La8PtGe5 [I-4]
functional: r2SCAN
bulk modulus: 52 GPa

CdKCl3 [#62]
functional: r2SCAN+rVV10
bulk modulus: 27 GPa

AlNbPt2 [#194]
functional: r2SCAN
bulk modulus: 221 GPa

TaV2Mn [Immm]
functional: HSE06
bulk modulus: 230 GPa

Fe3Sb(PO4)6 [R3]
functional: r2SCAN+U
bulk modulus: 41 GPa

CdHg2MgS4 [#121]
functional: r2SCAN+rVV10
bulk modulus: 62 GPa

IrGe [P63/mmc]
functional: PBEsol
bulk modulus: 208 GPa

Ga2Mo3VC2 [#156]
functional: r2SCAN
bulk modulus: 197 GPa

Sc3In2AgSe8 [R3m]
functional: PBEsol
bulk modulus: 61 GPa

NiGaSn [F-43m]
functional: PBEsol
bulk modulus: 105 GPa

CuAgBaSb2 [#129]
functional: PET-MAD-S 1.6 (machine-learned potential)
bulk modulus: 58 GPa

Al2Ru2Mg [#139]
functional: PBEsol
bulk modulus: 141 GPa

CaC2-type LaC2
functional: r2SCAN
bulk modulus: 97 GPa
experiment: bulk modulus 76.3 GPa (tetragonal CaC2-type, 300 K, synchrotron powder XRD in diamond anvil cell)

Hf3VN [Cmcm]
functional: SevenNet-0 (machine-learned potential)
bulk modulus: 139 GPa

CaPdZnAl [R3m]
functional: r2SCAN
bulk modulus: 60 GPa

LaOF [Pnma]
functional: r2SCAN
bulk modulus: 124 GPa

Pt3Hf3Sb4 [#220]
functional: r2SCAN
bulk modulus: 142 GPa

La2SiAs [#63]
functional: r2SCAN+rVV10
bulk modulus: 69 GPa

Nb3GaC2 [P63/mmc]
functional: PBEsol
bulk modulus: 221 GPa

cubic SrTiO3 [Pm-3m]
functional: PBE+D3
bulk modulus: 178 GPa
experiment: bulk modulus 174.1 GPa (adiabatic)

TlIn3Te4 [I422]
functional: r2SCAN
bulk modulus: 23 GPa

ZrMgN2 [#141]
functional: r2SCAN
bulk modulus: 198 GPa

AgPt2Mg4 [#166]
functional: r2SCAN
bulk modulus: 88 GPa

U2Rb2O7 [#14]
functional: r2SCAN
bulk modulus: 64 GPa

HfTiNi2 [P21/m]
functional: r2SCAN
bulk modulus: 163 GPa

V2Hf2Fe3LiO12 [#146]
functional: r2SCAN+U
bulk modulus: 178 GPa

Ti5N2 [#15]
functional: LDA
bulk modulus: 194 GPa

Sr2HfO4 [I4/mmm], at 15 GPa
functional: PBEsol
bulk modulus: 196 GPa

Ga3AuSc3Ge2 [#189]
functional: HSE06
bulk modulus: 93 GPa

ZnY2Sb [#38]
functional: PET-OMAD-S (machine-learned potential)
bulk modulus: 63 GPa

Cu2Pt [#141]
functional: r2SCAN
bulk modulus: 198 GPa

SnAl2O5 [#63]
functional: r2SCAN
bulk modulus: 187 GPa